First-principles data

HgW₂Te₄ (R3̄m) by r2SCAN+rVV10 -> bulk modulus 37 GPa
Hf₃ZrO₈ (P1̄) by DFT-r2SCAN -> bulk modulus 202 GPa
Bi₂Sn₂Te₅ (P3̄m1) by r2SCAN+rVV10 -> bulk modulus 34 GPa
CdPo (F-43m) by r2SCAN+rVV10 -> bulk modulus 37 GPa
TiS (P6₃/mmc) by DFT-r2SCAN -> bulk modulus 146 GPa
Sb₄As₂Se₃ (P3̄m1) by r2SCAN+rVV10 -> bulk modulus 36 GPa
SrIn₂As₂ (P6₃/mmc) by BEEF-vdW -> bulk modulus 40 GPa
SrIr₄P₃ (P4/mmm) by DFT-r2SCAN -> bulk modulus 141 GPa
CaMn₂Sb₂ (P3̄m1) by r2SCAN+rVV10 -> bulk modulus 48 GPa [expt.: bulk modulus = 42 GPa (single crystal, single-crystal XRD in a diamond anvil cell below 5.4 GPa)]
YSc₂In₂N₅ (C2/m) by DFT-r2SCAN -> bulk modulus 188 GPa
LaNiGe₂Si (I4mm) by DFT-r2SCAN -> bulk modulus 105 GPa
AgSc₂AsSe₂ (I4̄m2) by DFT-PBEsol -> bulk modulus 56 GPa
Cu2In2Se3S (C2) by DFT-r2SCAN -> bulk modulus 64 GPa
Mn₂Ir (Cmcm) by DFT-r2SCAN -> bulk modulus 157 GPa
Cd₂Ge₂AsP₃ (C2) by DFT-PBEsol -> bulk modulus 70 GPa
Bi₆SeO₁₂ (R3̄) by DFT-r2SCAN -> bulk modulus 77 GPa